First-principles data

- Dy2O2S [P-3m1]: DFT-r2SCAN Dy RMS displacement per axis at 298 K 0.062 Å, O RMS displacement per axis at 298 K 0.072 Å, S RMS displacement per axis at 298 K 0.072 Å
- CuY2Mg [Cmmm, #65]: MACE-MPA-0 (machine-learned potential) V/N 24.4 Å^3/atom
- AlRuO4 [P21/c]: DFT-r2SCAN magnitude of e²qQ/h at the Ru site 63.3 MHz, highest Ru NQR frequency 16.8 MHz
- bismuthinite (bismuth(III) sulfide): B3LYP (remark: the highest polar mode's) ωTO(Γ) 307 cm⁻¹
- Cd4Ca [Immm, #71]: DFT-r2SCAN unscreened free-carrier plasma energy ħω_p 5.83 eV, minimum principal-axis bare plasma energy ħω_p,min 4.75 eV, lowest plasmon energy 8.50 eV, LSPR quality factor −ε′/ε″ (λ = 633 nm) 0.59, total solar absorptance of an opaque surface 30 %, light transmittance τv of a 10 nm layer 24 %
- BaSr2CaO4 [Cmmm], -0.8% biaxial strain in the (001) plane: MS2 V/N 17.1 Å^3/atom
- MnBeSe2 [I-42d, #122]: SevenNet-0 (machine-learned potential) lowest q = 0 optical phonon frequency ν_opt (minus sign if imaginary) 68.16 cm⁻¹
- Sr4MgV3O12 [I4/mmm]: r²SCAN+U V/N 11.6 Å^3/atom
- K-struvite (KMgPO4·6H2O): r²SCAN with spin–orbit coupling valence-band spin splitting Δv 2 meV, conduction-band spin splitting 0.00 meV
- BiSnBa2O6 [Fm-3m, #225]: DFT-r2SCAN V/N 15.5 Å^3/atom
- Sc2In3YSb6 [P3m1]: DFT-PBEsol computed electronic band gap 0.00 eV
- TiN(100) (Fm-3m)/Rb2Te(111) (Fm-3m): r²SCAN+rVV10 (remark: this method failed a lab check: work of separation) W_sep 0.299 J/m2
- GeSi7 [P-4m2]: GFN1-xTB (tight binding) V/N 22.2 Å^3/atom
- Rb4CuCo2O7 [P-1]: DFT-HSE06 maximum absolute local magnetic moment on Co (atomic-sphere integration) 2.98 Bohr magnetons, maximum absolute local magnetic moment on Cu (atomic-sphere integration) 0.68 Bohr magnetons, maximum absolute local magnetic moment on O (atomic-sphere integration) 0.50 Bohr magnetons
- RbMgAuSe2 [Cmme], at 300 K: r²SCAN+rVV10 phonon frequency below which 50% of the heat is carried for a grain size of 100 nm 52 cm⁻¹, phonon frequency below which 90% of the heat is carried for a grain size of 100 nm 286 cm⁻¹
- α-Bi2SeO5: r²SCAN+rVV10 directionally averaged hole effective mass (harmonic mean) 2.013 m_e
- ScKSiSe4 [P21/m, #11]: r²SCAN+rVV10 heat of formation -1.28 eV atom⁻¹
- Ta4CN [C2/m, #12]: DFT-r2SCAN density of states at the Fermi level 0.38 per eV per atom
- L12 Ni3Mn, Zn on the Mn site (Zn(Mn)), 1/8 substitution: PBEsol+DMFT highest long-lived on-site d-electron moment in the paramagnetic (PM) phase 3.431 Bohr magnetons, highest instantaneous on-site magnetic moment of the d electrons 3.617 Bohr magnetons
- AuAg2RbS2 [C2/m, #12]: r²SCAN+rVV10 shortest Au–S bond length 2.33 Å, shortest Ag–S bond length 2.40 Å, shortest Rb–S bond length 3.50 Å
- rock-salt PbTe [Fm-3m], +2.25% uniaxial strain along [110]: GFN1-xTB (tight binding) V/N 30.3 Å^3/atom [expt.: unstrained PbTe (Fm-3m): volume = 33.61 Å³/atom (298 K, diffraction)]
- LiCrCl4 [Imma], at 300 K: r²SCAN+U lattice contribution to the thermal conductivity parallel to a 5.2 W m⁻¹ K⁻¹, κL along b 1.3 W m⁻¹ K⁻¹, c-axis lattice thermal conductivity 1.3 W m⁻¹ K⁻¹
- Ti3Al(10-10) (P63/mmc)/Bi2Se3(0001) (R-3m): r²SCAN+rVV10 (remark: this method failed a lab check: work of separation) W_sep 2.50 J/m2
- half-Heusler TiPtGe [F-43m], +1.5% uniaxial strain along [110]: DFT-r2SCAN (remark: without LO-TO splitting) highest optical phonon frequency at Γ 249 cm⁻¹
- In4Ag15Sb [P4/mmm, #123]: DFT-r2SCAN unscreened free-carrier plasma energy ħω_p 6.81 eV, minimum principal-axis bare plasma energy ħω_p,min 6.05 eV, LSPR quality factor −ε′/ε″ (λ = 633 nm) 2.2, total solar absorptance of an opaque surface 18 %, light transmittance τv of a 10 nm layer 37 %, spectral width of the indefinite-permittivity range 0.00 eV
- Ca4SiTe2 [Cc, #9]: DFT-HSE06 computed electronic band gap 1.38 eV
- RhCaAsO6 [P-31c, #163]: DFT-r2SCAN shear modulus of elasticity 55.2 GPa, elastic modulus 144 GPa, Poisson's ratio σ 0.30, mass density 4.78 g/cm3, bulk modulus B 110 GPa, elastic anisotropy index Aᵁ 1.1
- Zr3PtCu2Al3 [P-62m]: PBEsol with spin–orbit coupling TCR at 300 K 0.36 % per K, volume resistivity at 77 K 8.7 μΩ·cm, resistivity of a 8 nm nanowire along the most favorable of the three axes at 300 K 64 μΩ·cm, current-weighted MFP at 300 K 5.0 nm, Drude relaxation time at 300 K 16 fs, electronic part of the thermal conductivity at 300 K derived from the electrical resistivity via the W–F law 13 W m⁻¹ K⁻¹
- ordered In0.5Ga1.5O3 [Cm, #8], F on the O site (F(O)), 2a site (0.99, 0, 0.68), most favorable growth conditions for the defect: r²SCAN with HSE06 band edges (remark: The perfect crystal gains by a distortion that a defect or a carrier set off in another calculation, so it is probably unstable at 0 K, and these numbers are for the undistorted form) E_f(q = +1, EF = E_VBM) -3.20 eV, E_f(q = 0, EF = E_VBM) 0.12 eV
- AmIBr [Pnma]: DFT-HSE06 computed electronic band gap 2.07 eV
- Pt3Ce [Pm-3m, #221]: DFT-r2SCAN imaginary part of the interband dielectric function at 0.5 eV 27, imaginary part of the interband dielectric function at 0.75 eV 45, imaginary part of the interband dielectric function at 1 eV 20, imaginary part of the interband dielectric function at 1.25 eV 23, imaginary part of the interband dielectric function at 1.5 eV 24, imaginary part of the interband dielectric function at 2 eV 19
- RuAg2Br6, free-standing 2D crystal: DFT-PBEsol a-axis lattice constant 6.790 Å, out-of-plane distance between the outermost atoms 2.833 Å